First-principles data

## C<sub>8</sub>H<sub>8</sub>Cl<sub>2</sub>O<sub>6</sub> (P2<sub>1</sub>/c)
r²SCAN+rVV10 results
E(VB) − E(VB−1): 0.08 eV

## CaICl<sub>2</sub> (P-1)
r²SCAN+rVV10 results
effective mass of holes at 2° to the a-axis: 1.4 mₑ
hole mass m<sub>h</sub> at 3° off the b-axis: 8.2 mₑ

## ε-cobalt monosilicide
vdW-DF-cx results
modulus of elasticity in shear (isotropic): 123 GPa
tensile modulus (isotropic): 315 GPa
ν (polycrystalline): 0.275
C11: 393 GPa
C12: 154 GPa
C13: 154 GPa
observed: C11 354.3 GPa (single crystal, 6.5 K, sound velocities), C12 131.3 GPa (single crystal, 300 K)

## a-Hf<sub>0.82</sub>Zr<sub>0.1</sub>La<sub>0.08</sub>O<sub>0.94</sub>N<sub>0.68</sub>
r²SCAN+rVV10 results
remark: a learned potential made the glass; this method failed its lab check; its conductivities tend to be low
Allen-Feldman thermal conductivity at 300 K: 0.790 W m-1 K-1
thermal diffusivity at 300 K: 0.328 mm²/s

## TlMnZrTe3 (Cmcm)
r²SCAN+rVV10 results
Mn atomic magnetic moment μ(Mn): 4.07 μ_B
Zr atomic magnetic moment μ(Zr): -0.33 μ_B

## NiRhZn (P-3m1)
DFT-r2SCAN results
N_3d(E<sub>F</sub>) of Ni in states/(eV·Ni atom): 0.56
N_4d(E<sub>F</sub>) of Rh in states/(eV·Rh atom): 0.48
N_3d(E<sub>F</sub>) of Zn in states/(eV·Zn atom): 0.015

## antimony(III) oxide (P2<sub>1</sub>2<sub>1</sub>2<sub>1</sub>)
DFT-HSE06 results
computed band gap: 3.55 eV
observed: Sb2O3 (Fd-3m): optical gap 4.0 eV (roughly, for indirect transitions, at an unstated temperature, by optical measurements)

## V4Cr3 (R-3m)
DFT-r2SCAN results
bulk resistivity times mean free path along the axis where the product is largest: 9.59 ×10⁻¹⁶ Ω m²

## nickel gallate (Cm)
r²SCAN+U results
density-of-states mass of conduction electrons: 0.29 mₑ
effective density of states at the conduction band edge at 300 K: 3.8e+18 per cm³
splitting between the lowest CB and the next like-spin CB: 0.63 eV
hole density-of-states effective mass: 12 mₑ
effective valence band density of states (300 K): 1.1e+21 per cm³
VB1–VB2 splitting in the spin channel of the VBM: 0.13 eV

## Ti<sub>2</sub>V<sub>2</sub>WCd<sub>3</sub> (P4/mmm)
DFT-r2SCAN results
formation energy from the elements: -0.02 eV per atom

## Ho(TeO<sub>3</sub>)Cl (Pnma), calculated at 600 K
DFT-r2SCAN results
median velocity of phonons carrying heat along the best-conducting direction: 2.0 km s⁻¹
median lifetime of phonons carrying heat along the best-conducting direction: 1.9 ps

## Cu<sub>2</sub>AlInSe<sub>4</sub> (I-4)
PET-OMAD-S (machine-learned potential) results
Hill-averaged shear modulus G<sub>H</sub>: 22.73 GPa
polycrystalline Young's modulus (Hill): 61.03 GPa
Γ-point frequency of the computational cell's topmost phonon branch: 334.2 cm^-1
mixing energy relative to CuInSe<sub>2</sub> and CuAlSe<sub>2</sub> in the I-42d structure: 3.398 meV/atom
ν (Hill average): 0.343
v<sub>L</sub> (polycrystal): 4.210 km s⁻¹

## R-3m NaLuS2(10-14) on F-43m ZnSe(110)
r²SCAN+rVV10 results
W<sub>sep</sub>: 0.54 J/m2
minimum atom–atom distance between film and substrate: 2.40 Å
interfacial dipole: -0.94 eV

## Sr<sub>6</sub>HfO<sub>8</sub>(100) (Fm-3m), O termination above Sr<sub>4</sub>O<sub>2</sub>, from the bulk band edges
DFT-r2SCAN results
surface EA: 0.03 eV

## GdScSi (I4/mmm)
DFT-r2SCAN results
rms atomic displacement of gadolinium per Cartesian direction at 298 K: 0.080 Å
rms atomic displacement of scandium per Cartesian direction at 298 K: 0.089 Å
rms atomic displacement of silicon per Cartesian direction at 298 K: 0.082 Å

## CsW<sub>2</sub>O<sub>6</sub> (Fd-3m)
DFT-r2SCAN results
atomic volume: 15.3 Å^3/atom

## Nb2SiTe4 (P-1)
r²SCAN+rVV10 results
hull distance: 0.0 meV/atom
atomization energy per atom: 4.62 eV per atom
mass per unit volume: 6.65 g/cc
formation energy with SOC: -0.560 eV per atom

## 1T-tin(IV) selenide, calculated at 300 K
r²SCAN+rVV10 results
median heat-carrier speed in the least thermally conductive direction: 1.3 km s⁻¹
median relaxation time of heat-carrying phonons along the lowest-κ direction: 79 ps

## AgPtCuAl<sub>5</sub> (P4mm), uniaxial strain ∥ [001]: -1.5%
EAM (force field) results
remark: doubtful: it relaxed to a cell whose proportions differ from the given one's by over 8%
strain energy E<sub>s</sub>: 0.691 meV/atom
uniaxial stress σ (positive in tension): -0.969 GPa

## NaCuZrCl6 (P-31c)
DFT-HSE06 results
computed band gap: 2.70 eV

## V3Mo2Cr2 (C2/m)
DFT-r2SCAN results
ħω_p: 4.81 eV
rms band velocity at the Fermi level: 4.17 ×10⁵ m/s
bulk resistivity × electron mean free path: 9.76 ×10⁻¹⁶ Ω m²
minimum plasma frequency: 3.84 eV
largest principal plasma frequency: 5.81 eV
resistivity–mean free path product along the best axis: 6.82 ×10⁻¹⁶ Ω m²

## L12 ZrRh<sub>3</sub> (Pm-3m)
PBE0 results
modulus of elasticity in shear (isotropic): 137 GPa
tensile modulus (isotropic): 346 GPa
ν (polycrystalline): 0.259
C11: 377 GPa
C12: 171 GPa
C13: 171 GPa

## Ti5Ga3 (P63/mcm)
DFT-r2SCAN results
bulk resistivity times mean free path along the axis where the product is largest: 40.4 ×10⁻¹⁶ Ω m²
degree of spin polarization of the current: -18 %

## BaZnGa<sub>3</sub> (I-4m2)
DFT-PBEsol results
resistivity–mean free path product in the basal plane: 14.45 10⁻¹⁶ Ω m²
ρ × λ parallel to the c axis: 18.56 10⁻¹⁶ Ω m²
ν (Hill average): 0.238
v<sub>L</sub> (polycrystal): 3.995 km s⁻¹
transverse elastic wave velocity in the polycrystal: 2.341 km s⁻¹
elastic Debye temperature θ<sub>D</sub>: 278.6 K

## SrRh<sub>2</sub>(P<sub>2</sub>O<sub>7</sub>)<sub>2</sub> (P-1), calculated at 600 K
DFT-r2SCAN results
κ<sub>L</sub>: 1.8 W m-1 K-1
phonon thermal conductivity of the isotopically pure crystal: 1.8 W m-1 K-1
κ<sub>lat</sub> (grain size 100 nm): 1.7 W m-1 K-1
lattice thermal diffusivity: 0.62 mm²/s
C<sub>V</sub>/V: 2.96 MJ/(m³ K)
heat-capacity-weighted mean anharmonic linewidth relative to frequency (%): 4.9

## Hg3CdS4 (I-42m)
r²SCAN+SOC results
remark: The undoped crystal's own electrons and holes change the coefficient by 10 μV/K or more up to 10¹⁸ per cm³ at 300 K, up to 10¹⁹ at 600 K and up to 10²⁰ at 900 K, and the second set's often at heavier doping and lower temperature too. Those values, of which some even have their sign reversed, hang on the gap, and on giving electrons and holes the same relaxation time. r2SCAN usually makes a gap too narrow. HSE06 gives these bands a gap of 0.82 eV
undoped Seebeck coefficient at 300 K in the density-of-states scattering model: -250 μV/K
undoped Seebeck coefficient at 600 K in the density-of-states scattering model: -110 μV/K
undoped Seebeck coefficient at 900 K in the density-of-states scattering model: -75 μV/K

## kyanite (Al2SiO5) (P-1), F on O's site, site 2i at 0.32 0.12 0.32, in the growth that favours it most
r²SCAN with HSE06 band edges results
remark: further charges may be stable
formation energy at the VBM for charge state +1: -3.19 eV
formation energy at the VBM for charge state -1: 10.99 eV

## CrCmO<sub>3</sub> (Pnma)
r²SCAN+U results
Cr 3d orbital occupancy per atom: 4.1
VBM-referenced center of mass of the occupied Cr 3d partial DOS: -2.37 eV
occupation number n_6d per Cm atom: 1.2
mean energy of filled Cm 6d states referenced to the top of the valence band: -3.79 eV
occupation number n_5f per Cm atom: 7.1
mean energy of filled Cm 5f states referenced to the top of the valence band: -1.26 eV

## F-43m AlSb(111)B on F-43m InAs(111)A, fit 4
r²SCAN+rVV10 results
W<sub>sep</sub>: 2.07 J/m2
d<sub>min</sub> across the interface: 2.51 Å
interfacial dipole: 0.47 eV

## Sc<sub>5</sub>Te<sub>4</sub>Se(001) (C2/m)
DFT-r2SCAN results
vacuum work function: 2.88 eV

## Sn<sub>2</sub>HfSiO<sub>8</sub> (Cmmm)
HSE06+BSE results
index of refraction at 589 nm (excitons included): 2.000

## Nb<sub>6</sub>SbTe (Pm-3)
DFT-r2SCAN results
Nb 4d orbital occupancy per atom: 4.4
niobium 4d band centre (filled states only, Fermi level at zero): -2.20 eV
Sb 5s orbital occupancy per atom: 1.3
antimony 5s band centre (filled states only, Fermi level at zero): -10.98 eV
Sb 5p orbital occupancy per atom: 3.3
antimony 5p band centre (filled states only, Fermi level at zero): -4.51 eV